DFT results

Calculations on AgAlCd2Se4 [No. 121] with DFT (LDA) yield a wavenumber of the lowest-lying optical phonon at the Brillouin zone centre (negative if imaginary) of 26.43 1/cm. Calculations on cubic CeO2 (-0.8% equibiaxial strain in (001)) with DFT-PBEsol yield a wavenumber of the lowest-lying optical phonon at the Brillouin zone centre (negative if imaginary) of 287.7 1/cm, a directionally averaged lattice thermal conductivity κL at room temperature of 17.66 W/mK, a phonon thermal conductivity κph in the plane normal to c at room temperature of 17.70 W/mK, a lattice thermal conductivity in the c direction at room temperature of 17.58 W/mK and a mean phonon thermal conductivity κph at room temperature, excluding phonon-isotope scattering of 17.70 W/mK. In the lab, unstrained CeO2 (Fm-3m) shows a thermal conductivity of 11.5 W/(m K) (ceramic, 310.9 K, bulk density 6.20 g/cm3) and a thermal conductivity of 10.8 W/(m K) (300 K). In the lab, unstrained CeO2 (cubic, Fm-3m) shows a thermal conductivity of 12.1 W/(m K). Calculations on Al5Bi3Se3 [No. 25] with DFT (r2SCAN) yield a wavenumber of the lowest-lying optical phonon at the Brillouin zone centre (negative if imaginary) of 33.91 1/cm, a directionally averaged lattice thermal conductivity κL at room temperature of 6.805 W/mK and a mean phonon thermal conductivity κph at room temperature, excluding phonon-isotope scattering of 6.904 W/mK. Calculations on CaZn2As2 [P-3m1] (on the lattice of CaCd2As2) with DFT-PBEsol yield a wavenumber of the lowest-lying optical phonon at the Brillouin zone centre (negative if imaginary) of 56.41 1/cm. With PET-OMAD-S (machine-learned potential), we obtain for MoWSi2C4 [P3m1] a wavenumber of the lowest-lying optical phonon at the Brillouin zone centre (negative if imaginary) of 98.89 1/cm. Calculations on Ga5Sn [No. 65] with hybrid DFT (HSE06) (remark: doubtful: it relaxed to a cell whose proportions differ from the given one's by over 8%) yield a wavenumber of the lowest-lying optical phonon at the Brillouin zone centre (negative if imaginary) of -29.37 1/cm. Calculations on MgZn3Se3Te [P3m1] with DFT-PBEsol yield a wavenumber of the lowest-lying optical phonon at the Brillouin zone centre (negative if imaginary) of 37.42 1/cm. Calculations on MgO3Si post-perovskite [No. 63] (applied [010]–[100] shear of +3.38%) with hybrid DFT (HSE06) yield a wavenumber of the lowest-lying optical phonon at the Brillouin zone centre (negative if imaginary) of 197.7 1/cm. With MACE-MPA-0 (machine-learned potential), we obtain for BLaNTi [No. 129] a wavenumber of the lowest-lying optical phonon at the Brillouin zone centre (negative if imaginary) of 97.32 1/cm. With DFT-PBEsol, we obtain for Nb2WZr [No. 123] a wavenumber of the lowest-lying optical phonon at the Brillouin zone centre (negative if imaginary) of 103.7 1/cm, a phonon-limited basal-plane resistivity at room temperature of 23.78 micro-ohm cm, a phonon resistivity ρph parallel to c at room temperature of 37.08 micro-ohm cm, an electron-phonon coupling constant λ of 1.121 and a conduction-electron mean free path at room temperature of 2.676 nm. Calculations on NbW4 [I4/m] with HISS yield a wavenumber of the lowest-lying optical phonon at the Brillouin zone centre (negative if imaginary) of 153.8 1/cm. Calculations on AgZnIn [F-43m] with hybrid DFT (HSE06) yield a wavenumber of the lowest-lying optical phonon at the Brillouin zone centre (negative if imaginary) of 102.9 1/cm. Calculations on IrNiSnTi [No. 119] (constrained to the TiIrRhSn lattice) with SevenNet-0 (machine-learned potential) yield a wavenumber of the lowest-lying optical phonon at the Brillouin zone centre (negative if imaginary) of 35.14 1/cm. With DFT (r2SCAN), we obtain for Cu2RbS4V [No. 40] (applied [100]–[010] shear of +4.5%) a wavenumber of the lowest-lying optical phonon at the Brillouin zone centre (negative if imaginary) of 49.26 1/cm. Calculations on AuNi5 [No. 123] with DFT-PBEsol yield a wavenumber of the lowest-lying optical phonon at the Brillouin zone centre (negative if imaginary) of 78.46 1/cm. With DFT-PBEsol, we obtain for Au2BaIn [No. 166] a wavenumber of the lowest-lying optical phonon at the Brillouin zone centre (negative if imaginary) of 50.02 1/cm, a phonon-limited basal-plane resistivity at room temperature of 19.60 micro-ohm cm, a phonon resistivity ρph parallel to c at room temperature of 87.82 micro-ohm cm, an electron-phonon coupling constant λ of 0.716 and a conduction-electron mean free path at room temperature of 5.716 nm.